Ag2 K1 P1 Se4 (I-42m) | DFT (r2SCAN) (remark: without LO-TO splitting) | highest optical phonon frequency at Γ 406 cm^-1
Ge1 Sc2 Te4 (R-3m) | r2SCAN+rVV10 | ρ 5.49 g/cm³ | E_hull (compound itself excluded from the hull) 76 meV per atom | E_coh per atom 4.19 eV per atom
lanthanum nickel copper silicide LaNiCuSi2 (I-4m2) | DFT (r2SCAN) | formation energy per atom -0.69 eV per atom
Sr2MgPd4Sb3 (P-4m2) | DFT (r2SCAN) | negative ratio of transverse to axial strain 0.37 | ρ 7.21 g/cm³ | inverse volume compressibility 79.9 GPa
Ag1 Ge1 S3 Sc1 (Cmcm) | hybrid DFT (HSE06) | electronic part of the relative permittivity (εel) 8.86 | index of refraction (n) 2.98 | birefringence 0.192 | R (below Eg) 0.247 | optical polarizability 21.9 Å³ per formula unit
ZrFe6Ge6 (P6/mmm) | DFT (r2SCAN) | number of electrons in occupied 4p states per Ge atom 3.0 | EF-referenced center of mass of the occupied Ge 4p partial DOS -4.08 eV
Fe-Co compound Fe2Co3 (I4/mmm), helium interstitial | DFT (r2SCAN) | single-atom helium binding energy in the host -4.97 eV | relaxation volume Ω_rel of an interstitial helium atom 8.0 Å3 | change in total magnetization of the cell upon insertion of one He atom 0.16 μB
Zr-Nb-Pd-Zn compound ZrNb2Pd3Zn6 (Imm2) | DFT (PBEsol) | V/N 15.1 Å³/atom
defect chalcopyrite HgAl2Se4 (I-4), interstitial Se | r2SCAN with HSE06 band edges | (2+/+) thermodynamic transition level above the valence band edge 1.03 eV | (2+/+) thermodynamic transition level below the conduction band edge 1.38 eV | (+/0) thermodynamic transition level above the valence band edge 1.13 eV | (+/0) thermodynamic transition level below the conduction band edge 1.28 eV
Ca2PtGe3 (Cm) | DFT (r2SCAN) | CIELAB lightness L* 78 | colour parameter a* -1 | CIE b* 0.00 | chroma (C*ab) 1
MoCr2Pt8 (C2/m) | DFT (r2SCAN) | D(EF) 0.84 per eV per atom
Eu-Cu-Bi compound EuCuBi (P6_3/mmc) | r2SCAN+rVV10 | net magnetization 1.06 T | spin polarisation at the Fermi level 95 % [experimental value: saturation moment per atom = 2.43 μB (hexagonal ZrBeSi-type, single crystal, in a saturating field, along c, 2 K, isothermal magnetisation up to 16 T)]
Ta-Ir-Mn compound Ta2Ir5Mn (Amm2) | PET-OMat-S (machine-learned potential) | G_VRH 153.0 GPa | polycrystalline Young's modulus (Hill) 378.9 GPa | ν_VRH 0.238 | polycrystalline longitudinal sound velocity 4.816 km s⁻¹ | vt (polycrystal) 2.824 km s⁻¹ | Debye temperature from elastic constants 378.7 K
yttrium scandium gallium oxide YSc2GaO (P4/mmm) | hybrid DFT (HSE06) | N(E) within ~0.2 eV of EF 0.595 states/eV per atom
Mn-Ni-Ga compound MnNiGa (I4mm) | DFT (r2SCAN) | N(E) within ~0.2 eV of EF 0.475 states/eV per atom | average vF 5.167 10⁵ m/s | spin polarization ratio near the Fermi energy -24.16 % | largest local magnetic moment (spin contribution) 3.848 μB
Ca1 Co2 Ge1 Si1 (I4mm), neutral calcium vacancy defect, 25-atom host supercell | r2SCAN+SOC | N(E) within ~0.4 eV of EF 0.479 states/eV per atom